According to RPBE, terbium iron garnet (Tb3Fe5O12) has an elastic stiffness c33 of 216 GPa, an elastic stiffness c44 of 64.5 GPa and an elastic stiffness c66 of 64.5 GPa. At the DFT (r2SCAN) level, MgAgAs-type HfNiSn shows an elastic stiffness c33 of 265 GPa, an elastic stiffness c44 of 81.2 GPa and an elastic stiffness c66 of 81.2 GPa. According to DFT (PBEsol), BaTa2As2O11 [R-3m] has an elastic stiffness c33 of 96.93 GPa, an elastic stiffness c44 of 45.40 GPa, a VRH Poisson's ratio of 0.253, a longitudinal sound velocity vl (polycrystalline) of 5.093 km s⁻¹, a S-wave velocity of the polycrystalline material of 2.929 km s⁻¹ and a Debye temperature from elastic constants of 388.7 K. At the PBE0 level, L12 ScAl3 [Pm-3m] shows an elastic stiffness c33 of 203 GPa, an elastic stiffness c44 of 80.1 GPa and an elastic stiffness c66 of 80.1 GPa. When PdTe2 (P-3m1) is measured, the Debye temperature is 202 K (trigonal CdI2 type, single crystal, calorimetric, thermal relaxation calorimetry). According to HSE06+D3(BJ), PdTe2 [P-3m1] has an elastic stiffness c33 of 97.21 GPa, an elastic stiffness c44 of 18.60 GPa, a VRH Poisson's ratio of 0.357, a longitudinal sound velocity vl (polycrystalline) of 3.641 km s⁻¹, a S-wave velocity of the polycrystalline material of 1.715 km s⁻¹ and a Debye temperature from elastic constants of 202.6 K. According to HSEsol, BaV2O6·H2O [P212121] has an elastic stiffness c33 of 37.2 GPa, an elastic stiffness c44 of 13.6 GPa and an elastic stiffness c66 of 27.4 GPa. According to DFT (r2SCAN), LaZrBi [P4/nmm] has an elastic stiffness c33 of 122.8 GPa, an elastic stiffness c44 of 30.00 GPa, a VRH Poisson's ratio of 0.304, a longitudinal sound velocity vl (polycrystalline) of 3.715 km s⁻¹, a S-wave velocity of the polycrystalline material of 1.972 km s⁻¹ and a Debye temperature from elastic constants of 212.2 K. At the DFT (PBEsol) level, Sr2SSe [R-3m] shows an elastic stiffness c33 of 80.55 GPa, an elastic stiffness c44 of 40.45 GPa, a VRH Poisson's ratio of 0.234, a longitudinal sound velocity vl (polycrystalline) of 4.658 km s⁻¹, a S-wave velocity of the polycrystalline material of 2.745 km s⁻¹ and a Debye temperature from elastic constants of 297.3 K. At the DFT (PBEsol) level, KNaLiSb [R3m] shows an elastic stiffness c33 of 19.53 GPa, an elastic stiffness c44 of 5.42 GPa, a VRH Poisson's ratio of 0.214, a longitudinal sound velocity vl (polycrystalline) of 3.325 km s⁻¹, a S-wave velocity of the polycrystalline material of 2.006 km s⁻¹ and a Debye temperature from elastic constants of 207.8 K. At the vdW-DF-cx level, LiAgAl2Se4 [I-4] shows an elastic stiffness c33 of 56.39 GPa, an elastic stiffness c44 of 22.10 GPa, a VRH Poisson's ratio of 0.352, a longitudinal sound velocity vl (polycrystalline) of 4.032 km s⁻¹, a S-wave velocity of the polycrystalline material of 1.925 km s⁻¹ and a Debye temperature from elastic constants of 222.9 K. According to r2SCAN+D4, C15 ZrFe2 [Fd-3m] has an elastic stiffness c33 of 233 GPa, an elastic stiffness c44 of 96.0 GPa and an elastic stiffness c66 of 96.0 GPa. At the DFT (PBEsol) level, Mg2CoSn [P63/mmc] shows an elastic stiffness c33 of 110.8 GPa, an elastic stiffness c44 of 48.93 GPa, a VRH Poisson's ratio of 0.264, a longitudinal sound velocity vl (polycrystalline) of 5.154 km s⁻¹, a S-wave velocity of the polycrystalline material of 2.918 km s⁻¹ and a Debye temperature from elastic constants of 369.7 K. According to DFT (r2SCAN), CdSiN2 [I-42d] has an elastic stiffness c33 of 232.1 GPa, an elastic stiffness c44 of 140.3 GPa, a VRH Poisson's ratio of 0.286, a longitudinal sound velocity vl (polycrystalline) of 7.374 km s⁻¹, a S-wave velocity of the polycrystalline material of 4.037 km s⁻¹ and a Debye temperature from elastic constants of 588.3 K. At the DFT (PBEsol) level, Sr2AgO2Cl [R-3m] shows an elastic stiffness c33 of 86.70 GPa, an elastic stiffness c44 of 15.01 GPa, a median optical transition energy E_med of 7.370 eV, a VRH Poisson's ratio of 0.349, a longitudinal sound velocity vl (polycrystalline) of 4.221 km s⁻¹ and a S-wave velocity of the polycrystalline material of 2.033 km s⁻¹. In experiments on Mg2Ge (Fm-3m), the C44 is 46.5 GPa (sound velocities). At the hybrid DFT (HSE06) level, cubic Mg2Ge shows an elastic stiffness c33 of 120 GPa, an elastic stiffness c44 of 46.7 GPa and an elastic stiffness c66 of 46.7 GPa. According to hybrid DFT (HSE06), Ti3Co2Cu3 [P-62m] has an elastic stiffness c33 of 292.4 GPa, an elastic stiffness c44 of 69.81 GPa, a VRH Poisson's ratio of 0.282, a longitudinal sound velocity vl (polycrystalline) of 6.102 km s⁻¹, a S-wave velocity of the polycrystalline material of 3.361 km s⁻¹ and a Debye temperature from elastic constants of 470.8 K.